Calculated properties

1. Bi₂MgTiO₆ (R3, rhombohedral): r2SCAN rigidity modulus 44 GPa, Young's modulus E 115 GPa
2. NbSi2C3 (I-4m2): PBEsol density of states within about 0.2 eV of the Fermi energy 0.440 states/eV per atom, G_H 77.84 GPa, Young's modulus E in the Hill approximation 207.4 GPa, elastic stiffness coefficient c11 384.8 GPa, elastic stiffness coefficient c12 72.07 GPa, elastic stiffness coefficient c13 157.3 GPa
3. Immm RbO(011) on P63/mmc MgMoN2(0001): r2SCAN+rVV10 with HSE06 band edges E_v(RbO) - E_v(MgMoN₂) -2.79 eV, E_c(RbO) - E_c(MgMoN₂) -0.57 eV
4. La₂Pd₅Au₅ (Pmmm, orthorhombic): r2SCAN nearest-neighbour bond length d(Pd–Au) 2.70 Å, distance between nearest gold atoms 2.73 Å, distance between nearest palladium atoms 2.75 Å, nearest-neighbour bond length d(La–Pd) 3.14 Å
5. TiMoAuAl (Pmmm): r2SCAN N(E_F) including spin-orbit coupling 0.56 per eV per atom
6. C₁₂H₆KN₄O₂S (P2₁/m, monoclinic): r2SCAN+rVV10 shifted to the HSE06 gap refractive index in the long-wavelength limit 1.96, optical permittivity ε_opt 3.85, 589 nm refractive index 2.15, long-wavelength refractive-index anisotropy 0.553
7. Mg₂ZnP₂ (P3m1, trigonal): r2SCAN+rVV10 formation energy per atom -0.6 eV atom⁻¹
8. PNS₂Cl₆ (Immm, orthorhombic): r2SCAN+D3(BJ) hole effective mass (harmonic mean over directions) 1.317 m_0
9. chalcopyrite ZnSnAs₂, +1.5% biaxial strain in the (001) plane: HSE06 volume 26 Å3/atom [measured: unstrained ZnSnAs2 (I-42d): volume = 25.04 Å³/atom (diffraction)]
10. LiTlPbF₄ (P2₁/m, monoclinic): r2SCAN energy above the ground-state hull 63 meV/atom, atomization energy per atom 3.90 eV atom⁻¹, density 6.85 g/cm3, E_form (SOC) -2.397 eV atom⁻¹
11. TaMoS4 (Cmm2): r2SCAN+rVV10 energy above the ground-state hull 14 meV/atom, atomization energy per atom 5.53 eV atom⁻¹, density 5.90 g/cm3, E_form (SOC) -1.084 eV atom⁻¹
12. GaAs₃O₉ (Cc, monoclinic): r2SCAN ν of the strongest IR band 869 cm-1, IR intensity of the most intense mode 1194 km/mol, summed IR intensity ΣI_IR 8258 km/mol, highest longitudinal-optic (LO) polar mode frequency 1017 cm-1
13. BaMgGa (P6̄2m, hexagonal): r2SCAN g(E_F) 0.42 per eV per atom
14. PbGe(PO₄)₂ (C2/m, monoclinic): r2SCAN shifted to the HSE06 gap+SOC refractive index in the long-wavelength limit 1.79, optical permittivity ε_opt 3.20, 589 nm refractive index 1.81, long-wavelength refractive-index anisotropy 0.050, Δn at 589 nm 0.052, ν_d 46
15. TaW₃ (Immm, orthorhombic), -1% biaxial strain in the (001) plane: PET-OMAD-S (machine-learned potential) lowest zone-centre optic mode frequency (negative when imaginary) 134.0 cm-1
16. leucophanite (NaCaBeSi₂O₆F): DD-RSH-CAM calculated band gap 10.0 eV
17. Sc₂Te₃ (P3̄1c, trigonal): r2SCAN shifted to the HSE06 gap+SOC refractive index in the long-wavelength limit 3.39, optical permittivity ε_opt 11.5, 589 nm refractive index 3.81, long-wavelength refractive-index anisotropy 0.049, Δn at 589 nm 0.877, direct absorption onset at α = 1 μm⁻¹ 0.79 eV
18. Co₃TeI₇ (P1, triclinic): r2SCAN+U+rVV10 shifted to the HSE06 gap refractive index in the long-wavelength limit 2.75, optical permittivity ε_opt 7.58, 589 nm refractive index 2.47, long-wavelength refractive-index anisotropy 0.590, Δn at 589 nm 0.243, direct absorption onset at α = 1 μm⁻¹ 0.67 eV
19. CaScAgAu (P4mm, tetragonal): r2SCAN calcium 3d density of states at the Fermi energy per eV per calcium atom 0.58, scandium 3d density of states at the Fermi energy per eV per scandium atom 1.00, silver 4d density of states at the Fermi energy per eV per silver atom 0.049, gold 5d density of states at the Fermi energy per eV per gold atom 0.076
20. Cs3NpO2Cl4 (C2/c): r2SCAN+rVV10 shifted to the HSE06 gap direct absorption onset at α = 1 μm⁻¹ 6.15 eV, calculated absorption onset energy minus bandgap 2.08 eV, direct absorption onset at α = 10 μm⁻¹ 6.34 eV, direct optical absorption coefficient α at λ = 589 nm 0.00 per μm, ideal solar cell efficiency η (thickness L = 0.5 μm, direct absorption) 0.0 %
21. LiSr₂ReO₆ (I4/m, tetragonal): r2SCAN volume 12 Å3/atom
22. KBaHfNbO₆ (F4̄3m, cubic): r2SCAN volume 14 Å3/atom
23. LuScSe₄ (P4mm, tetragonal), 3 + 3 superlattice: PET-OMat-S (machine-learned potential) volume 21 Å3/atom
24. Ca₂Au₅Ga₃ (P4̄m2, tetragonal): r2SCAN real part of the dielectric function at 633 nm -6.6, absorptive part ε_2 of the complex permittivity for 633 nm light 13
25. Rb2PdAsP (P21/m), +2.4% biaxial strain in the (001) plane: PBEsol lowest zone-centre optic mode frequency (negative when imaginary) 36.19 cm-1
26. HfRhP (Pnma): r2SCAN electric field gradient (EFG) V_zz at phosphorus nuclei 2.48 ×10²¹ V/m², P-site field-gradient asymmetry parameter 0.16
27. 1T-ZrTe2 (P-3m1), +3% uniaxial strain along [1-100]: LDA volume 29 Å3/atom
28. KAgF₆ (R3̄m, rhombohedral), at 3 GPa: DD-RSH-CAM calculated band gap 5.9 eV
29. K₃PdH₅ (P4/mbm, tetragonal): r2SCAN+SOC hole-band spin splitting 0.00 meV, valence-band linear Rashba/Dresselhaus spin-splitting coefficient 0.00 eV Å, conduction-band spin splitting 0.00 meV, conduction band spin splitting parameter α_c 0.00 eV Å
30. Ba₂Mg₂Ga (P1̄, triclinic), Si-on-Ga substitution (Si_{Ga}), 1 in 6: optB88-vdW density of states within about 0.4 eV of the Fermi energy 0.640 states/eV per atom
31. CaTe3O8 (C2/c), Cl on O's site, site 8f at 0.1 0.24 0.12: r2SCAN with HSE06 band edges zero-phonon line energy E_ZPL for capture of a hole by the defect with charge -1 2.27 eV, relaxation energy for hole capture in charge state -1 1.06 eV, avg. phonon energy (h⁺ capture at q = -1) 54 meV, lower-bound estimate of the Huang–Rhys parameter S for hole trapping in charge state -1 19.5, classical hole capture barrier from the configuration coordinate diagram (initial charge -1) 0.34 eV, emission peak energy for radiative hole capture in charge state -1 1.21 eV
32. Au14GaSb (Amm2): r2SCAN nearest-neighbour bond length d(Au–Ga) 2.56 Å, distance between nearest gold atoms 2.82 Å, nearest-neighbour bond length d(Au–Sb) 2.85 Å